Within r2SCAN+U, Na2PuSnCl8 (P2/m) is found to have a net moment of 0.0 μB/atom.

Within r2SCAN+rVV10, Na2Y5Bi4Se2 (R-3m) is found to have a net moment of 0.0 μB/atom.

Within DFT (r2SCAN), Au3IrOF4 (P-3) (remark: the magnetic order is undecided) is found to have a net moment of 0.1 μB/atom.

nickel orthovanadate (Cmce) was studied in DFT-LDA (remark: in its own antiferromagnetic order), where its net moment equals 0.0 μB/atom.

silver bromide (P4/nmm) was studied in r2SCAN+rVV10, where its net moment equals 0.0 μB/atom.

ZrVO3 (R3c) was studied in r2SCAN+U, where its net moment equals 0.0 μB/atom.

Within DFT (r2SCAN), Y2Al3 (Fdd2) is found to have a net moment of 0.0 μB/atom.

Na2Sr6Rh (Fm-3m) was studied in DFT (r2SCAN), where its net moment equals 0.0 μB/atom.

The (101) surface of MnGe2 (I4/mcm) (13.2 Å film) was studied in optB86b-vdW, where its net moment equals 0.7 μB/atom.

Within DFT (PBEsol), TiBiSe2 (P-6m2) is found to have a net moment of 0.1 μB/atom.

Within r2SCAN+rVV10, TiCo2Ge (P4_2/mmc) is found to have a net moment of 0.5 μB/atom. Measurements on TiCo2Ge (L2_1 Heusler, Fm-3m) find a saturation moment per atom of 0.485 μB (5 K, SQUID magnetometry).

K3Tl2NpS6 (C2/m) was studied in r2SCAN+rVV10, where its net moment equals 0.0 μB/atom.

Pt3Fe2Co (Pmm2) was studied in WC, where its net moment equals 1.4 μB/atom.

Within DFT (r2SCAN), CuFeS2 (Pmc21) is found to have a net moment of 0.0 μB/atom.

HfMnAu6 (C2/m) (+3.6% uniaxial deformation along [010]) was studied in optB88-vdW, where its net moment equals 0.5 μB/atom.

PuAl2 (P6/mmm) was studied in DFT (r2SCAN) (remark: not the ground state; doubtful: it relaxed to a cell whose proportions differ from the given one's by over 8%), where its net moment equals 1.9 μB/atom.

Within r2SCAN+rVV10, Zn2InCrS5 (Cm) is found to have a net moment of 0.0 μB/atom.

Pt4NiCu5 (P4/mmm) was studied in vdW-DF-C09, where its net moment equals 0.0 μB/atom.

LiSr2PuO6 (P21/c) was studied in r2SCAN+U, where its net moment equals 0.0 μB/atom.

Within r2SCAN+rVV10, PaHI2 (R3m) is found to have a net moment of 0.5 μB/atom.

Zr5Ni2Sb (I4/mcm) was studied in DFT (r2SCAN), where its net moment equals 0.0 μB/atom.

Sc6FeCu5 (Immm) was studied in DFT (r2SCAN), where its net moment equals 0.0 μB/atom.

Within r2SCAN+U+rVV10, TlCoMnCl6 (P1) is found to have a net moment of 0.1 μB/atom.

VNi9Sn2 (P4/mmm) was studied in DFT (r2SCAN), where its net moment equals 0.0 μB/atom.